First-principles data

chalcopyrite MgSiN2, +1.2% (001) biaxial strain | GGA-PBEsol | static dielectric constant ε_0 9.3 [experiment: unstrained MgSiN2 (Pna21): static permittivity = 10 (powder)]
In2O3 (R-3, No. 148), [11-20], [1-100] shear strain component = +2.25% | r²SCAN | static dielectric constant ε_0 11.3
Cd3PCl3 (Pm, No. 6) | r²SCAN | static dielectric constant ε_0 7.9
thortveitite-type Mn2P2O7 (C2/m) | LDA | static dielectric constant ε_0 11.0 [experiment: static permittivity = 7.34 (ceramic, microwave frequency)]
BiGaTeO6 (P-31c, No. 163) | r²SCAN | static dielectric constant ε_0 24.4
Cs2PdF6 (P-3m1, No. 164), at p = 5 GPa | r²SCAN | static dielectric constant ε_0 4.9
LaAlTe2 (Pm, No. 6) | r2SCAN and r2SCAN+rVV10 | static dielectric constant ε_0 22.7
CuMg2AlS4 (I-42m, No. 121) | r2SCAN+D3(BJ)-ATM | static dielectric constant ε_0 7.0
Mg4TeSe3 (R3m) | r2SCAN and r2SCAN+rVV10 | static dielectric constant ε_0 6.9
Al3P2As (P3m1), at 1 GPa | GGA-PBEsol | static dielectric constant ε_0 10.8
Cd2Zn2Te3Se (C2, No. 5) | HSEsol | static dielectric constant ε_0 9.9